First-principles data

Q: What does MACE-MPA-0 (machine-learned potential) give for BaCO3 in R3m (+3% uniaxial strain along [0001])?
A: The average volume per atom is 16 Å³ per atom.
Experiment gives unstrained BaCO3 (Pnma) a volume of 15.19 Å³/atom (diffraction).

Q: What does r²SCAN give for Sr3Hg2 in P4/mbm?
A: The magnetization M is 0.0 μB per atom.

Q: What does GGA-PBEsol give for rock-salt NaF?
A: The Voigt–Reuss–Hill shear modulus is 32.03 GPa, the isotropic Young's modulus in the Voigt–Reuss–Hill (VRH) scheme is 79.08 GPa, the elastic tensor component C11 is 105.0 GPa, the elastic tensor component C12 is 21.86 GPa and the elastic tensor component C44 is 26.88 GPa.
Experimentally, it has a shear modulus of 30.7 GPa, a Young's modulus of 76 GPa, a C11 of 97.1 GPa (villiaumite, single crystal, 298 K), a C12 of 24.2 GPa (cubic, single crystal, 298 K) and a C44 of 28 GPa (300 K).

Q: What does GGA-PBE give for Gd2PtHfO4 in P4/mmm?
A: The magnetization M is 0.0 μB per atom.

Q: What does r²SCAN give for Pt3SeSBr2 in Imm2?
A: The magnetization M is 0.0 μB per atom.

Q: What does r²SCAN give for LiNbO3 in I4/mcm?
A: The density is 2.83 g/cm³ and the cohesion energy is 5.88 eV per atom.
Experimentally, LiNbO3 (point group 3m, R3c) has a density of 4.7 g/cm³ (single crystal).

Q: What does r²SCAN give for Na2BeCl4 in Pc?
A: The static dielectric constant is 7.

Q: What does r²SCAN+U+rVV10 give for Cs2CoVCl6 in P-3m1?
A: The ΔHf is -1.8 eV per atom.

Task: estimate the r²SCAN+rVV10 result for CsCr2F7 in Cmcm.
Answer: density 4.00 g/cm³, decomposition energy (negative if stable) 19 meV per atom and cohesion energy 4.60 eV per atom

Q: What does r²SCAN give for BiNbSe2 in P63/mmc?
A: The density is 7.81 g/cm³, the decomposition energy (negative if stable) is 17 meV per atom, the cohesion energy is 4.18 eV per atom and the DOS(EF) is 0.26 per eV per atom.

Task: estimate the MACE-MPA-0+D3(BJ) (machine-learned potential) result for a 2D sheet of 12R-PbI2 (3-layer slab).
Answer: cleavage energy 0.2 J m⁻²

Q: What does r²SCAN+rVV10 give for La4Cu3Sb5As3 in Pmm2?
A: The density is 7.17 g/cm³, the cohesion energy is 4.44 eV per atom and the DOS(EF) is 0.30 per eV per atom.